Calculated properties

Formula	Symmetry	Case	Functional	Result	observed
orthorhombic CoTiB3	Cmcm	-	a learned potential, quasi-harmonic to first order, at constant pressure, on a structure that the potential relaxed and DFT didn't	molar heat capacity C_p at 300 K using a machine-learning force field 80.0 J/(mol K)	-
AlB2-type magnesium diboride (MgB2)	-	-	PET-OMAD-S (machine-learned potential)	average linear CTE at 300 K 3.800 ×10⁻⁶ K⁻¹; Gruneisen gamma at 300 K 0.607; C_p at 300 K 47.91 J/(mol K); entropy at 298.15 K 33.48 J/(mol K)	linear thermal expansion coefficient = 8.3 10⁻⁶/K (298 K, approximate value), heat capacity = 48.09 J/(mol K) (298.81 K, corrected for impurities), standard entropy = 8.6 cal/(mol K) (298 K)
WC-type molybdenum monocarbide (MoC)	-	-	PET-OMAD-S (machine-learned potential)	min. optical phonon freq. at Γ (imag. as negative) 577.9 1/cm; average linear CTE at 300 K 4.521 ×10⁻⁶ K⁻¹; in-plane (⊥ c) coefficient of linear thermal expansion at 300 K 4.256 ×10⁻⁶ K⁻¹; CTE ∥ c at 300 K 5.051 ×10⁻⁶ K⁻¹; Gruneisen gamma at 300 K 1.497; C_p at 300 K 35.76 J/(mol K)	MoC (hexagonal): linear thermal expansion coefficient = 5.76 10⁻⁶/K; MoC (phase not stated): linear thermal expansion coefficient = 5.7 10⁻⁶/K (293 to 1273 K), heat capacity = 30.88 J/(mol K) (298.15 K)
TmCo3B2	P6/mmm	-	r2SCAN, quasi-harmonic to first order, at constant pressure, with the electrons' part, if any	r2SCAN-calculated heat capacity Cp at 300 K 124.8 J/(mol K)	-
FeSi-type OsSi	P213	-	PBEsol	min. optical phonon freq. at Γ (imag. as negative) 119.1 1/cm; average linear CTE at 300 K 4.375 ×10⁻⁶ K⁻¹; Gruneisen gamma at 300 K 1.150; C_p at 300 K 43.28 J/(mol K); entropy at 298.15 K 50.60 J/(mol K)	-
cubic potassium metatantalate (KTaO3)	-	-	PBEsol	average linear CTE at 300 K 6.321 ×10⁻⁶ K⁻¹; Gruneisen gamma at 300 K 1.467; C_p at 300 K 101.65 J/(mol K); entropy at 298.15 K 108.45 J/(mol K)	linear thermal expansion coefficient = 6.7 10⁻⁶/K (cubic perovskite, single crystal), Grüneisen parameter = 1.4 (cubic perovskite, 298 K), heat capacity = 100 J/(mol K) (powder, 303.15 K, differential scanning calorimetry)
Mg2Ni3Si	R-3m	-	PBEsol, quasi-harmonic to first order, at constant pressure, with the electrons' part, if any	C_p at 300 K (PBEsol) 138.6 J/(mol K)	-
tetragonal Lu2ZrO8Se	I-4	-	PBEsol, harmonic, at constant volume	harmonic lattice specific heat at 298 K computed with the PBEsol functional 227 J/(mol K)	-
monoclinic AlLiSi3O8	Pc	element: Li	a learned potential, harmonic, on a structure that the potential relaxed and DFT didn't	edge ratio ν_high/ν_low of the lowest-lying vibrational band gap predicted by an ML potential (1 for a gapless spectrum) 1.09; zero-point energy from a machine-learned potential 99.2 meV/atom; vibrational contribution to the entropy at T = 298 K (ML potential) 181 J/(mol K); MLIP-predicted mean lithium phonon frequency 262 1/cm; rms displacement of Li along one axis at 298 K from a machine-learned potential 0.159 angstrom	-
cubic Ir7Sc4Si6	Im-3m	-	PET-MAD, by thermodynamic integration	melting temperature T_m calculated with a foundation potential 2038 K; melting enthalpy ΔH_m from a foundation-model potential 624 kJ/mol; relative volume change upon melting from a universal machine-learning interatomic potential 8.0 %	-
monoclinic AlInMgO4	C2/m	-	PBEsol, harmonic, at constant volume	harmonic lattice specific heat at 298 K computed with the PBEsol functional 127.4 J/(mol K)	-
orthorhombic Co3ErSi2	Imma	-	r2SCAN, quasi-harmonic to first order, at constant pressure, with the electrons' part, if any	r2SCAN-calculated heat capacity Cp at 300 K 133.2 J/(mol K)	-